{"formula": "Zr2C", "sg": "Pnma", "xc": "DFT (r2SCAN)", "reflectivity at 450 nm [%]": 38, "reflectivity at 550 nm [%]": 38, "reflectivity at 633 nm [%]": 38, "reflectivity at 650 nm [%]": 39}
{"formula": "Ba3BPS7(001)", "sg": "Pnma", "case": "terminated by 2 S, with P beneath", "xc": "r2SCAN+rVV10", "occupied surface-state energy referenced to the valence band top [eV]": 0.13, "direction-averaged surface stress (tensile positive) [N/m]": 0.1}
{"formula": "calcium nickel hydride (Ca2NiH6)", "sg": "Fm-3m", "xc": "DFT (r2SCAN)", "d_NN(Ni–H) [angstrom]": 1.64, "d_NN(Ca–H) [angstrom]": 2.48}
{"formula": "triple perovskite Os2Ba3NaO9", "xc": "DFT (r2SCAN)", "compression modulus [GPa]": 92}
{"formula": "CrO(PO4)", "sg": "P-1", "xc": "r2SCAN+U shifted to the HSE06 gap", "direct absorption onset at α = 1 μm⁻¹ [eV]": 3.44, "computed excess of the optical onset over the energy gap [eV]": 0.03, "direct absorption onset at α = 10 μm⁻¹ [eV]": 3.97, "optical absorption coefficient for vertical transitions at a wavelength of 589 nm [per μm]": 0.00, "ideal solar cell efficiency for a 0.5 μm thick absorber with direct absorption only [%]": 1.4}
{"formula": "CsCl-type CoSi", "xc": "DFT (r2SCAN)", "pressure shift rate of the highest-frequency vibrational mode [cm-1/GPa]": 3.3, "Gruneisen parameter of the highest phonon mode": 2.51, "lowest Grüneisen parameter among modes from 50 cm-1 upward": 2.51, "bulk modulus (K) [GPa]": 222, "observed": "CoSi (P213): bulk modulus = 207 GPa"}
{"formula": "Ni2Al", "sg": "Pnma", "xc": "DFT (r2SCAN)", "perceptual lightness L*": 78, "a*": 1, "b* value": 10, "chroma C*": 10}
{"formula": "potassium strontium protactinium sulfide (K3Sr2PaS6)", "sg": "C2/m", "xc": "r2SCAN+rVV10", "computed band gap [eV]": 2.38}
{"formula": "AgAuZn2", "sg": "Fm-3m", "xc": "DFT (r2SCAN)", "C11 [GPa]": 133, "C12 [GPa]": 119, "C44 [GPa]": 59.9}
{"formula": "SnSe5", "sg": "C2/m", "case": "holes", "xc": "HSE06+SOC", "thermoelectric power at 600 K and a carrier density of 1e+18 cm⁻³ [uV/K]": 642, "thermoelectric power at 600 K and a carrier density of 1e+19 cm⁻³ [uV/K]": 449, "thermoelectric power at 600 K and a carrier density of 1e+20 cm⁻³ [uV/K]": 257, "thermoelectric power at 600 K and a carrier density of 1e+21 cm⁻³ [uV/K]": 95}
{"formula": "lithium niobium fluoride (LiNbF6)", "sg": "R-3", "xc": "hybrid DFT (HSE06)", "computed smallest valence-to-conduction band separation at the same k-point [eV]": 7.66, "computed E_g (with SOC) [eV]": 7.59}
{"formula": "Mn4GeP", "sg": "Pnma", "case": "(010) surface", "xc": "DFT (r2SCAN)", "surface energy [J/m²]": 1.54}